DFT results

| formula | symmetry | measured | method | volume [Å³/atom] |
|---|---|---|---|---|
| SeO2 | Ama2 | SeO2 (P42/mbc): volume 14.58 Å³/atom (139 K, diffraction) | PET-OMAD-S (machine-learned potential) | 14.8 |